{"formula": "Ba₂Zn₃F₁₀", "sg": "C2/m, no. 12", "xc": "r2SCAN", "shear modulus μ [GPa]": 30.3, "Young's modulus [GPa]": 80.2, "lateral contraction ratio ν": 0.33, "calculated density [g/cm³]": 5.37, "B [GPa]": 75.4, "universal elastic anisotropy index": 0.33}
{"formula": "MgZnS₂", "sg": "Cm, no. 8", "xc": "r2SCAN", "shear modulus μ [GPa]": 26.1, "Young's modulus [GPa]": 69.4, "lateral contraction ratio ν": 0.33, "calculated density [g/cm³]": 3.02, "B [GPa]": 67.9, "universal elastic anisotropy index": 0.13}
{"formula": "V₂Sb", "sg": "I4/mmm, no. 139", "xc": "PBEsol", "shear modulus μ [GPa]": 40, "Young's modulus [GPa]": 108}
{"formula": "Sr2Rh4GaSn3", "sg": "P-4m2", "xc": "r2SCAN", "shear modulus μ [GPa]": 30.1, "Young's modulus [GPa]": 82.0, "lateral contraction ratio ν": 0.36, "calculated density [g/cm³]": 7.84, "B [GPa]": 100, "universal elastic anisotropy index": 0.26}
{"formula": "MgCu4Sn", "sg": "F-43m", "xc": "r2SCAN", "shear modulus μ [GPa]": 64, "Young's modulus [GPa]": 162}
{"formula": "V6Ni16Si7", "sg": "Fm-3m", "xc": "r2SCAN", "shear modulus μ [GPa]": 107, "Young's modulus [GPa]": 272}
{"formula": "Fe₃AlO₆", "sg": "Pna2₁, no. 33", "xc": "r²SCAN+U", "shear modulus μ [GPa]": 82, "Young's modulus [GPa]": 215}
{"formula": "dinickel boride", "sg": "Fm3̄m, no. 225", "xc": "r2SCAN", "shear modulus μ [GPa]": 82.6, "Young's modulus [GPa]": 223, "lateral contraction ratio ν": 0.35, "calculated density [g/cm³]": 7.62, "B [GPa]": 248, "universal elastic anisotropy index": 3.9, "measured": "Ni2B (I4/mcm): density = 7.9 g/cm³ (298 K), bulk modulus = 236.8 GPa (powder, high-pressure X-ray diffraction)"}
{"formula": "V₃CP", "sg": "Cmcm, no. 63", "xc": "r2SCAN", "shear modulus μ [GPa]": 126, "Young's modulus [GPa]": 321, "lateral contraction ratio ν": 0.27, "calculated density [g/cm³]": 5.81, "B [GPa]": 234, "universal elastic anisotropy index": 0.39}
{"formula": "Cu₄ScSe₄", "sg": "I4̄2m, no. 121", "xc": "r2SCAN", "shear modulus μ [GPa]": 29.4, "Young's modulus [GPa]": 77.1, "lateral contraction ratio ν": 0.31, "calculated density [g/cm³]": 5.58, "B [GPa]": 67.5, "universal elastic anisotropy index": 0.16}
{"formula": "Sc4Pb2O", "sg": "I4/mmm", "xc": "PBEsol", "shear modulus μ [GPa]": 32, "Young's modulus [GPa]": 86}
{"formula": "CoSc₂O₄", "sg": "Fd3̄m, no. 227", "xc": "r²SCAN+U", "shear modulus μ [GPa]": 75.2, "Young's modulus [GPa]": 196, "lateral contraction ratio ν": 0.30, "calculated density [g/cm³]": 4.22, "B [GPa]": 165, "universal elastic anisotropy index": 0.31}
{"formula": "Mg₃NiIn₃Ge₂", "sg": "P6̄2m, no. 189", "xc": "r2SCAN", "shear modulus μ [GPa]": 29.5, "Young's modulus [GPa]": 77.2, "lateral contraction ratio ν": 0.31, "calculated density [g/cm³]": 5.81, "B [GPa]": 66.9, "universal elastic anisotropy index": 0.07}
{"formula": "Sn₂SiS₄", "sg": "P2₁/c, no. 14", "xc": "r²SCAN+rVV10", "shear modulus μ [GPa]": 11.2, "Young's modulus [GPa]": 27.7, "lateral contraction ratio ν": 0.23, "calculated density [g/cm³]": 3.71, "B [GPa]": 16.7, "universal elastic anisotropy index": 1.0, "measured": "density = 3.869 g/cm³ (monoclinic, X-ray density)"}
{"formula": "La2TeO6", "sg": "P212121", "xc": "PBEsol", "shear modulus μ [GPa]": 47, "Young's modulus [GPa]": 124}
{"formula": "CaYAuTe₃", "sg": "P2₁/m, no. 11", "xc": "r²SCAN+rVV10", "shear modulus μ [GPa]": 20.2, "Young's modulus [GPa]": 52.4, "lateral contraction ratio ν": 0.29, "calculated density [g/cm³]": 6.70, "B [GPa]": 42.1, "universal elastic anisotropy index": 0.55}